[r²SCAN+rVV10] GaAlSb2 (11-26) surface in R3m: surface energy γ = 0.81 J/m^2
[DFT-r2SCAN] KBiO2 in C2/c: density = 6.08 g/cm³, energy relative to competing phases = -42 meV/atom, cohesive energy of the solid = 3.70 eV atom⁻¹
[DFT-r2SCAN] Sc2Te in Immm: N_3d(EF) of Sc in states/(eV·Sc atom) = 0.72, N_5s(EF) of Te in states/(eV·Te atom) = 0.010, N_5p(EF) of Te in states/(eV·Te atom) = 0.059
[DFT-r2SCAN] BaTm2Te4 in Pnma: bulk modulus = 44 GPa
[r²SCAN with HSE06 band edges] Sr3ZnPdO6 in R-3c, interstitial H: 0–0 transition energy for hole capture starting from charge state 0 = 2.47 eV, lattice relaxation energy for hole capture by the 0 charge state = 1.10 eV, mean phonon energy Eph for capture of a hole by the 0 charge state = 53 meV, lower limit of the Huang-Rhys parameter for hole capture at q = 0 = 20.6, classical barrier for nonradiative hole capture in charge state 0 = 0.43 eV, peak photon energy emitted if hole capture by the 0 charge state is radiative = 1.37 eV
[DFT-r2SCAN] YbAsO4 in I41/amd: As 4p electron count per atom (filled states) = 1.2, occupied As 4p band center relative to the valence band maximum = -4.80 eV, O 2p electron count per atom (filled states) = 4.9, occupied O 2p band center relative to the valence band maximum = -2.40 eV
[rVV10] C3H3BrN2S3 in P21/m: ΔHf = 0.09 eV atom⁻¹
[DFT (LDA)] C15H30InN3O3S3 in P-1, at 1.5 GPa (remark: doubtful): CBM effective mass = 5.07 m0
[GW (G₀W₀@r²SCAN)] Ga2Te5 in Cmc21, uniaxially strained by +1.6% along [100], zero transverse strain: computed lowest direct bandgap = 1.460 eV [measured: Ga2Te5 (I4/m): smallest direct gap = 1.36 eV (film, optical absorption corrected for scattering)]
[r²SCAN shifted to the HSE06 gap+SOC] 6R-PbI2 in R-3m: computed absorption onset relative to the band gap = 0.05 eV, direct absorption onset at α = 10 μm⁻¹ = 2.69 eV, α_direct at λ = 589 nm = 0.79 per μm, ideal solar cell efficiency η (thickness L = 0.5 μm, direct absorption) = 19.4 %
[DFT-HSE06] w-AlN, Ti at the Al position (remark: shallow levels aren't counted): highest thermodynamically stable charge state = 1 e, minimum stable defect charge q = -1 e
[DFT-r2SCAN] Sc6Fe2Ga in Immm: intraband plasma frequency = 1.51 eV, root-mean-square Fermi velocity = 1.55 ×10⁵ m/s, λ × ρ0 = 37.4 ×10⁻¹⁶ Ω m², lowest plasma frequency ωp = 1.14 eV, largest intraband plasma frequency = 1.77 eV, ρλ product along the best axis = 27.7 ×10⁻¹⁶ Ω m²
[r²SCAN+D3(BJ)] AsFCl2 in Cm, at 6 GPa: lowest optical phonon frequency at Γ (imaginary shown as negative) = 97.08 cm-1
[HSE12s] Mg4SiGeO8 in F-43m, -0.75% biaxial strain in the (001) plane: computed band gap = 6.49 eV
[DFT-r2SCAN] ScTiIr2 in P4/mmm: L* = 74, a* = 2, CIELAB b* = 0.00, CIE 1976 a,b chroma = 2
[r²SCAN+rVV10] Li3PaPu2Te6 in C2/m: μ_0M_s = 0.39 T, electron spin polarisation at εF = 100 %